1. tetragonal MgScZr2N (P4/mmm, tetragonal), on the lattice of MgScTi2N: PBEsol ρλ along the c-axis 10.87 10⁻¹⁶ Ω m²
2. Ca6Pd3Cu (P21/m): r²SCAN formation enthalpy -0.41 eV atom⁻¹
3. ZrTaMoIr (F-43m): r²SCAN λ_dip (reflectance) 570 nm, dip reflectivity R_dip 54 %
4. monoclinic KGeH3 (P2_1/m, monoclinic), tin substituting for germanium (Sn(Ge)), 1 in 6: OFR2 calculated largest gap near E_F 2.496 eV, calculated occupied-unoccupied gap 2.496 eV
5. orthorhombic Nb13Au3 (Amm2, orthorhombic): r²SCAN average Bader volume of Nb 16.9 Å^3, average Bader volume of Au 22.2 Å^3
6. hexagonal Rb2S2 (P-62m, hexagonal): r2SCAN+rVV10 and r2SCAN electron polaron coupling constant α 2.96, binding energy of the electron polaron 66 meV, m*_pol (electron) 1.2 m_e, dimensionless Fröhlich hole–phonon coupling constant 6.45, average LO phonon energy 21 meV
7. monoclinic Rb5GdCr4O16 (P2/m, monoclinic): r²SCAN electron effective mass m_e* along the b direction 3.3 m_e, electron m* at 10° relative to the a axis 8.8 m_e, conduction-band effective mass at 10° from the normal to the (001) plane 26 m_e
8. amorphous Co74Fe15Hf11: r²SCAN (remark: a learned potential made the glass) mass density 9.781 g cm⁻³, formation energy -0.011 eV atom⁻¹
9. hexagonal Y3Mg3PdAu2 (P-62m, hexagonal): r²SCAN unscreened plasma frequency 3.79 eV, r.m.s. Fermi speed 4.00 ×10⁵ m/s, bulk resistivity × electron mean free path 15.3 ×10⁻¹⁶ Ω m², lowest plasma frequency ω_p 3.10 eV, largest principal value of ω_p 4.89 eV, resistivity × MFP along the best axis 8.99 ×10⁻¹⁶ Ω m²
10. Mg3ZnO4 (Pm-3m), (310) surface, ending in MgZnO2 over Mg2O2 and, on the other side, ending in Mg2O2 over MgZnO2: r²SCAN averaged surface energy E_surf 1.47 J/m², energy of occupied surface states above the valence band maximum 0.14 eV, unoccupied surface-state depth (E_c − E_ss) 0.87 eV, mean surface stress (f_xx + f_yy)/2 (tension positive) 2.2 N/m
11. tetragonal Mg2Pd2In (P4/mbm, tetragonal): r²SCAN width of the energy range where the principal components of Re ε differ in sign 0.00 eV, ⟨ε_2^inter⟩ (800–2500 nm) 35
12. NiS (P63/m): r²SCAN unscreened Drude plasma energy 3.03 eV, minimum Drude plasma frequency over polarization directions 2.45 eV, lowest plasmon energy 19.48 eV, Q_LSP (−ε′/ε″) at 633 nm 0.54, fraction of incident sunlight absorbed by an opaque specimen 39 %, VLT (10 nm film) 39 %
13. tetragonal Rb2PdF5 (P4/mmm, tetragonal): r²SCAN shear modulus 13.0 GPa, tensile modulus 33.1 GPa, negative ratio of transverse to axial strain 0.27, ρ 4.00 g cm⁻³, bulk modulus 21.1 GPa, A^U 2.8
14. tetragonal ordered Hf0.5Ti0.5Ir3 (P4/mmm, tetragonal): r²SCAN calculated bandgap 0.00 eV
15. Ta3Ru5 (Pbam): r²SCAN formation enthalpy -0.40 eV atom⁻¹
16. hexagonal CsMgCl3 (P6_3/mmc, hexagonal): a hybrid's calculation of manganese's light (HSE06 ΔSCF on r2SCAN+U's structure, scaled to measurement) Mn²⁺ emission energy 1.823 eV